Calculated properties

Formula	Space group	System	Method	Remark	Highest phonon wavenumber at q = 0 (without LO–TO splitting) [cm-1]	lab value
ordered Hg0.2Cd0.8S0.2Te0.8	R3m, No. 160	-	MACE-MPA-0 (machine-learned potential)	without LO-TO splitting	243	-
Y2N	R-3m, No. 166	cell parameters taken from In2N	DFT (PBEsol)	without LO-TO splitting	459	-
In6GaN2Sb5	R3m, No. 160	-	MACE-MPA-0 (machine-learned potential)	without LO-TO splitting	563	-
cubic Cu3N	-	(110) biaxial strain, ε = +0.8%	PBEsol+U	without LO-TO splitting	684	Cu3N (cubic anti-ReO3, Pm-3m): highest zone-centre phonon 629.1 cm⁻¹ (film, FTIR reflectivity and transmissivity)
Pt4Ag6LiAu	I4/mmm, No. 139	-	DFT (r2SCAN)	without LO-TO splitting	306	-
Al2NP	P3m1, No. 156	-	DFT (r2SCAN)	without LO-TO splitting	776	-
CoSi	Pnma	+2.4% biaxial strain in the (001) plane, other dimensions held	hybrid DFT (HSE06)	without LO-TO splitting	396	unstrained CoSi (P213): highest zone-centre phonon 420 cm⁻¹ (single crystal, infrared reflectivity)
KNa2BiBr6	R3	-0.8% biaxial strain in the (0001) plane	DFT (r2SCAN)	without LO-TO splitting	169	-
Y3Sc2InN6	C2/m, No. 12	-	DFT (PBEsol)	without LO-TO splitting	588	-
ScGa2	Imma, No. 74	-	DFT (r2SCAN)	without LO-TO splitting	239	-
RbAgSb2S4	C2, No. 5	cell parameters taken from RbKSb2S4	DFT (r2SCAN)	doubtful: a control may not isolate what it is meant to, or may not be quite as described; without LO-TO splitting	334	-
ilmenite ZnSnO3	-	+1.2% uniaxial strain parallel to [0001]	DFT (r2SCAN)	without LO-TO splitting	629	-
Y3CrS6	Pnnm, No. 58	-	DFT (r2SCAN)	without LO-TO splitting	397	-
rock-salt AgBr	Fm-3m	-	LAK	without LO-TO splitting	74	highest zone-centre phonon 79 cm⁻¹ (290 K, far-infrared reflection)
TiNbVW	F-43m, No. 216	at 3 gigapascals	MACE-MPA-0 (machine-learned potential)	without LO-TO splitting	257	-
ordered LiMg0.5Hg0.5Bi	P-4m2, No. 115	-	PET-OMAD-S (machine-learned potential)	without LO-TO splitting	280	-
SrRhSn	P4/nmm, No. 129	+2% uniaxial strain parallel to [110]	DFT (r2SCAN)	without LO-TO splitting	185	-
ordered Hf1.5Zr0.5VN3	P-6m2, No. 187	-	DFT (PBEsol)	without LO-TO splitting	667	-
RaPbSO6	P312, No. 149	-	DFT (r2SCAN)	without LO-TO splitting	704	-
Bi2WO6	Aea2, No. 41	-	DFT (PBEsol)	without LO-TO splitting	970	Bi2WO6 (orthorhombic Aurivillius, Pca21): highest zone-centre phonon 816 cm⁻¹ (powder, 300 K, Raman)
Ba4SbAsBr2	I-4m2	-	PET-OMat-S (machine-learned potential)	without LO-TO splitting	136	-
Sc2CS	I-42d	-	DFT (PBEsol)	without LO-TO splitting	624	-
ScW5	Cmmm	-	PET-OMAD-S (machine-learned potential)	without LO-TO splitting	280	-
ordered SnSSe0.5Te0.5	P3m1, No. 156	cell parameters taken from Ti2S2SeTe	rVV10	without LO-TO splitting	340	-